Formula & Symmetry & System & measured & Method & Remark & Result \\
\hline
TlNbO(P2O7) & P21/c & - & - & DFT-r2SCAN & - & shear modulus 24.8 GPa; Young's modulus 59.9 GPa; Poisson ratio 0.21; density 4.42 g/cm³; hydrostatic bulk modulus 31.6 GPa; universal anisotropy index 1.4 \\
tetragonal sodium silver indium fluoride (NaAgInF6) & P42nm, No. 102 & - & - & DFT-r2SCAN & - & energy above hull 36 meV/atom; cohesive energy 3.63 eV/atom; density 4.65 g/cm³ \\
tetragonal PbRb2P4O12 & I-4, No. 82 & - & - & DFT-r2SCAN & - & distance to the next valence band 0.74 eV \\
Au6Zn & R-3m & - & - & DFT-r2SCAN & - & mean Bader basin volume (Au) 18.1 Å³; mean Bader basin volume (Zn) 11.6 Å³ \\
amorphous TeO2 & - & interstitial N & - & DFT-HSE06 & this method missed its lab check; a learned potential made the glass; only 2 of 6 sites gave a value & standard deviation over sites of the vertical level above valence band (charge -3 to -2) 0.14 eV \\
rhombohedral chromium aluminum fluoride (CrAlF6) & R-3, No. 148 & - & - & DFT-PBEsol & - & longitudinal speed of sound in a polycrystal 5.515 km/s; transverse speed of sound in a polycrystal 3.803 km/s; elastic Debye temperature 548.7 K \\
rhombohedral intermetallic Sc4MnGa3 & R-3m, No. 166 & - & - & DFT-r2SCAN & - & net moment 0.36 μB per atom \\
amorphous Al68Ta25Si7 oxide & - & - & - & DFT-HSE06 & a learned potential made the glass & computed gap with tail states 5.221 eV \\
monoclinic barium yttrium silver sulfide (Ba2YAg5S6) & C2/m, No. 12 & negative charge carriers (e⁻) & - & r2SCAN + SOC & - & Seebeck coefficient at 300 K (doping 1e+18 per cm³) -438 μV/K; Seebeck coefficient at 300 K (doping 1e+19 per cm³) -247 μV/K; Seebeck coefficient at 300 K (doping 1e+20 per cm³) -96 μV/K; Seebeck coefficient at 300 K (doping 1e+21 per cm³) -17 μV/K \\
monoclinic yttrium magnesium phosphide (Y2Mg3P4) & P2/m, No. 10 & - & - & DFT-r2SCAN & - & volume 21.3 Å³ per atom \\
monoclinic InY4AsTe2 & P2/m, No. 10 & - & - & r2SCAN+rVV10 & - & unscreened plasma energy of free electrons 2.36 eV; least unscreened plasma energy over polarisations 2.16 eV; lowest plasmon 15.32 eV; sunlight absorbed by an opaque piece 60 %; daylight through a 10 nm film 45 %; width of hyperbolic range 0.00 eV \\
trigonal rubidium yttrium sulfide (RbYS2) & P-3m1, No. 164 & on the lattice of RbScS2 & RbYS2 (R-3m): band gap = 4.04 eV (doped, band edge in photoluminescence excitation) & RS-DDH & - & computed band gap 3.34 eV \\
orthorhombic copper magnesium indium sulfide (CuMg2InS4) & Pmn21, No. 31 & - & - & r2SCAN+rVV10 & - & Debye mean of the sound speeds 2.87 km/s; highest sound speed in any direction 5.77 km/s; lowest sound speed in any direction 2.35 km/s; acoustic impedance of a polycrystal 18.1 MRayl; least lattice thermal conductivity at 300 K by Cahill's model 0.68 W/(m K) \\
cubic intermetallic Ca12Ag6In & Im-3, No. 204 & - & - & DFT-r2SCAN & - & unscreened plasma energy of free electrons 2.31 eV; lowest plasmon 9.31 eV; plasmonic quality −ε1/ε2 at 633 nm 0.86; sunlight absorbed by an opaque piece 33 %; daylight through a 10 nm film 44 %; mean interband ε2 from 800 to 2500 nm 38 \\
Cu(111)–ThO2(110) (fluorite type) interface & - & - & - & r2SCAN+rVV10 & - & spacing 2.41 Å \\
orthorhombic cesium iron sulfide (Cs3FeS3) & Cmce, No. 64 & - & - & r2SCAN+rVV10 shifted to the HSE06 gap & - & refractive index at 589 nm (along a) 2.21; refractive index at 589 nm (along b) 2.08; refractive index at 589 nm (along c) 2.13 \\
tetragonal ordered FeGe0.5Si0.5 & P4/mmm, No. 123 & substitutional Sb on the Si site (Sb_Si), 1 in 8 & - & TM & doubtful: the average over energy may be far from the value at the Fermi level itself, and can even change the other way & density of states within about 0.4 eV of the Fermi level 0.650 states/eV per atom \\
NaSmSe2 & R-3m & Br on Se's site, in the growth that favours it most & - & r2SCAN+rVV10 with HSE06 band edges & - & formation energy with Fermi level at valence band top (charge +1) -1.64 eV; formation energy with Fermi level at valence band top (charge 0) 0.86 eV \\
tetragonal intermetallic Rh2MoGa & P4/mmm, No. 123 & - & - & DFT-r2SCAN & - & electrons per atom (filled shells, Ga 4p) 2.2; band centre from the Fermi level (filled shells, Ga 4p) -4.67 eV \\
TaVRu & P4/nmm & - & - & DFT-r2SCAN & - & quadrupole coupling size (V) 0.158 MHz; highest NQR line (V) 0.034 MHz; field gradient Vzz (Ru) -1.79 ×10²¹ V/m²; field gradient's asymmetry (Ru) 0.00; quadrupole coupling size (Ru) 19.9 MHz; highest NQR line (Ru) 5.97 MHz \\
orthorhombic intermetallic Mg3Ir2In & Cmmm, No. 65 & 193Ir Mössbauer parameters & - & DFT-r2SCAN & - & isomer shift against Ir metal (Ir) -0.20 mm/s \\
monoclinic gold sulfide (AuS) & C2/m, No. 12 & - & - & r2SCAN+rVV10 & - & mean Bader basin volume (Au) 21.5 Å³; mean Bader basin volume (S) 20.9 Å³ \\
monoclinic vanadium molybdenum oxide (VMoO5) & Cm, No. 8 & - & - & r2SCAN+U & - & shear modulus 53.8 GPa; Young's modulus 134 GPa; Poisson ratio 0.24; density 4.44 g/cm³; hydrostatic bulk modulus 69.1 GPa; universal anisotropy index 2.0 \\
rhombohedral intermetallic AgGaAl2 & R-3m, No. 166 & - & - & DFT-r2SCAN & - & permittivity at 633 nm (ε1) -24; permittivity at 633 nm (ε2) 38 \\
Fr4MgP2 & R-3m & - & - & r2SCAN+SOC & - & energy of formation -0.40 eV per atom \\
SrPdGe2Si & I4mm & - & - & DFT-r2SCAN & - & absorption of a small sphere in water (400 to 700 nm) 15 μm²/μm³; absorption of a small sphere in water (700 to 1350 nm) 6.4 μm²/μm³ \\
trigonal VTi3C2P2 & P3m1, No. 156 & - & - & DFT-r2SCAN & - & bulk modulus 204 GPa \\
Ba11Nb6S28 & P1 & - & - & r2SCAN+rVV10 & - & elastic constant (C45) -0.9 GPa; elastic constant (C46) -0.3 GPa; elastic constant (C56) 4.3 GPa \\
rhombohedral Sn2VS3Se3 & R3, No. 146 & - & - & HSE06+D3(BJ) & - & volume 21.7 Å³ per atom \\
monoclinic intermetallic YCoSn & C2/m, No. 12 & - & - & DFT-r2SCAN & - & states at the Fermi level 0.54 per eV per atom \\
hexagonal tantalum gold zinc carbide (Ta4AuZnC2) & P-6m2, No. 187 & - & - & DFT-r2SCAN & - & states at Fermi level with spin-orbit coupling 0.43 per eV per atom \\
rhombohedral ordered AgIn0.5Ga1.5 & R-3m, No. 166 & - & - & DFT-r2SCAN & - & interband ε2 (0.5 eV) 178; interband ε2 (0.75 eV) 79; interband ε2 (1 eV) 71; interband ε2 (1.25 eV) 60; interband ε2 (1.5 eV) 40; interband ε2 (2 eV) 21 \\